Calculated properties

With r2SCAN meta-GGA, we obtain for VRh3Zn2 (P4/mmm) an electric field gradient Vzz at V of 2.52 ×10²¹ V/m², an asymmetry parameter of the electric field gradient at V of 0.73, an absolute value of eQV_zz/h at the vanadium nucleus of 3.17 MHz, a position of the highest-frequency peak in the vanadium NQR spectrum of 0.641 MHz, an electric field gradient Vzz at Zn of -0.15 ×10²¹ V/m² and an asymmetry parameter of the electric field gradient at Zn of 0.25.

Calculations on MoB2 (P63/mmc) with r2SCAN meta-GGA yield an unscreened Drude ħω_p of 5.41 eV, a minimum Drude plasma frequency over polarization directions of 4.84 eV, a plasmonic quality factor −ε1/ε2 at 633 nm of 0.24, a solar-weighted absorptance of an optically thick sample of 43 %, a daylight transmittance of a 10 nm film of 34 % and a hyperbolic bandwidth of 0.00 eV.

With r2SCAN meta-GGA, we obtain for orthorhombic BO₄SrY (Pnma) (at a temperature of 300 K) a frequency at 50% cumulative lattice thermal conductivity for 100 nm grains of 82 cm⁻¹ and a frequency at 90% cumulative lattice thermal conductivity for 100 nm grains of 244 cm⁻¹.

Calculations on the Nb₅Te₄(100) (I4/m)/Sr₃SiO(100) (Pnma) interface with r²SCAN+rVV10 (remark: this method failed a lab check: work of separation) yield a work of separation of 0.54 J m⁻².

With DFT (PBEsol), we obtain for cubic Ga₂LiRu (Fm-3m) a mean atomic volume of 13.4 Å³/atom. As measured, it has a volume of 14.03 Å³/atom (diffraction).

Calculations on Sc6NiRh5 (Immm) with r2SCAN meta-GGA yield an E_f of -0.96 eV/atom.

With rev-vdW-DF2, we obtain for rucklidgeite (Bi₂PbTe₄) an E_f of -0.27 eV/atom. When it is measured, the formation enthalpy is -150 kJ/mol, or -0.222 eV/atom.

With r2SCAN meta-GGA, we obtain for monoclinic NiPt₃W (C2/c) a mean atomic volume of 14.4 Å³/atom.

Calculations on LuPa3N4 (R-3m) with r2SCAN meta-GGA yield an E_f of -1.82 eV/atom.

With r²SCAN+U, we obtain for La3MoO7 (P212121) a net spin moment of 0.00 μB/atom.

Calculations on tetragonal Ge₂SnSr₅ (I4/mcm) with r2SCAN meta-GGA yield a mean Bader charge on strontium atoms of 1.28 e, a mean Bader charge on tin atoms of -2.58 e and a mean Bader charge on germanium atoms of -1.92 e.

With r²SCAN+rVV10 with HSE06 band edges, we obtain for a CdS(10-10) (P6₃mc)/BaS₃(101) (P-42₁m) junction, lattice match 2 a valence band discontinuity ΔEv (positive if higher in CdS) of -0.445 eV and a conduction band discontinuity ΔEc (positive if higher in CdS) of -0.705 eV.